Simulation summary

| compound | symmetry | case | method | remark | result | experimental value |
|---|---|---|---|---|---|---|
| TaMoB2(21-1) slab | P2_1/m | - | r²SCAN | on (21−1), next to Ta, at a higher saddle than the lowest, with the bond at 1.22 Å | r2SCAN TS energy for N2 dissociation relative to the gas-phase molecule and clean surface 0.28 eV | - |
| (ZrO2)0.67(HfO2)0.33 glass | - | - | r2SCAN+rVV10 | a learned potential made the glass; this method failed its lab check; its conductivities tend to be low | AF thermal conductivity at 100 K 0.462 W/m-K; AF thermal conductivity at 150 K 0.658 W/m-K; AF thermal conductivity at 200 K 0.802 W/m-K; AF thermal conductivity at 250 K 0.904 W/m-K; AF thermal conductivity at 400 K 1.06 W/m-K; AF thermal conductivity at 500 K 1.11 W/m-K | - |
| Au5Sn7 | C2/m | - | r²SCAN | - | DOS(E_F) (with SOC) 0.38 per eV per atom | - |
| Y2Ir3GaSi4 | P-4m2 | - | r²SCAN | - | DOS(E_F) (with SOC) 0.45 per eV per atom | - |
| Pd3AuSb6Te2 | R-3 | - | r²SCAN | - | intensity reflection coefficient at 450 nm 60 %; intensity reflection coefficient at 550 nm 61 %; intensity reflection coefficient at 633 nm 61 %; intensity reflection coefficient at 650 nm 60 % | - |
| PtSe1.52Te0.48 | P-3m1 | random solid solution | r2SCAN+rVV10 | - | volume per atom 22.1 A^3/atom | - |
| Sr2CuN2 | I4/mmm | - | r²SCAN | - | modulus of rigidity 36.0 GPa; modulus of elasticity in tension 93.2 GPa; Poisson ratio 0.29; crystallographic density D_x 4.85 g/cc; bulk modulus B 74.6 GPa; A^U 0.76 | - |
| InAs/In0.25Al0.75As0.75Sb0.25 on InAs(001) | - | - | HSE06 with spin–orbit coupling | - | conduction band offset E_c(In0.25Al0.75As0.75Sb0.25) − E_c(InAs) 0.983 eV; valence band offset E_v(InAs) − E_v(In0.25Al0.75As0.75Sb0.25) -0.0494 eV; calculated bandgap of InAs 0.300 eV; calculated bandgap of In0.25Al0.75As0.75Sb0.25 1.23 eV | - |
| YbAuSi | Imm2 | - | r²SCAN | - | ⟨V_Bader⟩(Yb) 15.4 Å³; ⟨V_Bader⟩(Au) 25.0 Å³; ⟨V_Bader⟩(Si) 18.1 Å³ | - |
| lithium tetraborate (Li2B4O7) | I4_1cd | - | r2SCAN+D4 | - | ΔH_f -2.61 eV atom⁻¹ | formation enthalpy = -803.6 kcal/mol, or -2.681 eV/atom (polycrystal, 298 K, solution calorimetry) |
| Zr2TiO6 | P4_2/mnm | - | r²SCAN | - | pressure coefficient of the highest-frequency mode 5.5 cm-1/GPa; mode Grüneisen parameter γ of the highest optical phonon 1.50; lowest mode gamma of vibrations at 50 cm-1 or higher -7.5; bulk modulus (K) 216 GPa | - |
| Bi2Ti2O7 | Fd-3m | - | r²SCAN | - | bulk modulus B 190 GPa | - |
| Mg2Cd3Se5 | I-4m2 | CB electrons | r2SCAN with spin–orbit coupling | - | thermopower S with 1e+18 carriers/cm³ at 600 K -351 μV K⁻¹; thermopower S with 1e+19 carriers/cm³ at 600 K -168 μV K⁻¹; thermopower S with 1e+20 carriers/cm³ at 600 K -50 μV K⁻¹ | - |
| Y6Si2PSe3 | C2/m | - | r²SCAN | - | mean atoms-in-molecules (AIM) charge on Y 1.77 e; mean atoms-in-molecules (AIM) charge on Si -2.11 e; mean atoms-in-molecules (AIM) charge on P -1.97 e; mean atoms-in-molecules (AIM) charge on Se -1.48 e | - |
| C14H6CaCuN2O8 | P2_1/c | - | r2SCAN+rVV10 | - | ⟨V_Bader⟩(Ca) 12.0 Å³; ⟨V_Bader⟩(Cu) 11.0 Å³; ⟨V_Bader⟩(C) 8.2 Å³; ⟨V_Bader⟩(O) 16.3 Å³; ⟨V_Bader⟩(N) 12.9 Å³; ⟨V_Bader⟩(H) 6.0 Å³ | - |
| strontium zirconate (SrZrO3) | Imma | - | HSE | - | calculated minimum direct band gap 5.28 eV; bandgap calculated with spin–orbit coupling (SOC) 5.12 eV | - |
| rubidium hexafluoroplatinate(IV) (Rb2PtF6) | P-3m1 | - | r²SCAN | - | principal component of the electric field gradient at the rubidium site 0.26 ×10²¹ V/m²; EFG asymmetry (Rb) 0.00; magnitude of the Rb quadrupole coupling constant 0.838 MHz; maximum rubidium nuclear quadrupole resonance (NQR) frequency 0.419 MHz; principal component of the electric field gradient at the fluorine site 21.4 ×10²¹ V/m²; EFG asymmetry (F) 0.05 | - |
| CaSmNiFeO6 | Pc | - | HSE | 4f moments left out | magnetic moment 0.50 Bohr magnetons per atom | - |
| WMoS4 | Amm2 | S vacancy, site 4d at 0 0.12 0.33 | DD-RSH-CAM | - | acceptor level (0/1−) above E_v 0.85 eV; acceptor level (0/1−) below E_c 0.72 eV | - |
| Cu2Sc2Ge4O13 | P2_1/m | - | r2SCAN+U | - | volume per atom 12.5 A^3/atom | volume = 12.42 Å³/atom (diffraction) |
| W(110) [Im-3m]/hexagonal Er(0001) interface | - | - | r2SCAN+rVV10 | - | ideal work of separation 3.74 J m-2; minimum interfacial distance 2.84 Å; contact potential difference Φ(W) − Φ(Er) 1.64 eV | - |
| Zn4Ga7Al | P-3m1 | - | r²SCAN | - | L* 93; CIELAB a* -1; colour coordinate b* -3; chroma in the CIE L*a*b* colour space 3 | - |
| 9R perovskite barium metasilicate | - | ε_[1-100] = -3%, uniaxial | r2SCAN+D4 | - | min. optical phonon freq. at Γ (imag. as negative) 114.3 cm⁻¹; direction-averaged optical dielectric constant 3.680; isotropically averaged refractive index n(λ → ∞) 1.918 | unstrained BaSiO3 (P212121): refractive index = 1.67 |
| AlSCl | R3m | - | r2SCAN+D3(BJ) | - | median photon energy hν for optical transitions 8.530 eV | - |
| laurite (ruthenium disulfide) | - | Cl(S) | HSE | - | donor level (1+/0) above E_v 1.37 eV; donor level (1+/0) below E_c 0.37 eV | - |
| Cr3Ir | Pm-3n | - | SCAN | - | cell length a 4.666 Å | a = 4.681 Å (298 K, powder X-ray diffractometry) |
| SrAsSe2F | P4/nmm | - | r2SCAN+rVV10 | - | 2p-projected electron count per F site in the occupied bands 5.8; occupied F 2p band centre relative to the VBM -5.25 eV | - |
| La2ZnTi2O8 | P-4m2 | - | r²SCAN | signs depend on the cell's orientation | r13 (electronic contribution) -0.12 pm/V; r51 (electronic contribution) -0.12 pm/V | - |
| La2AgAlSe5 | Cmc2_1 | - | r2SCAN+rVV10 | - | effective hole mass along the crystallographic c axis 1.2 m0; hole effective mass along the a axis 1.8 m0; hole effective mass along the b axis 2.3 m0 | - |
| Ag3B7O13Cl | F-43c | - | HSE | - | calculated minimum direct band gap 1.86 eV | - |
| NaScSn2Cl8 | P2/m | - | r2SCAN+rVV10 | - | calculated E_g 2.71 eV | - |
| NaLiZnSiSe4 | Pc | - | GGA-PBEsol | - | min. optical phonon freq. at Γ (imag. as negative) 35.58 cm⁻¹; direction-averaged optical dielectric constant 5.331; isotropically averaged refractive index n(λ → ∞) 2.309 | - |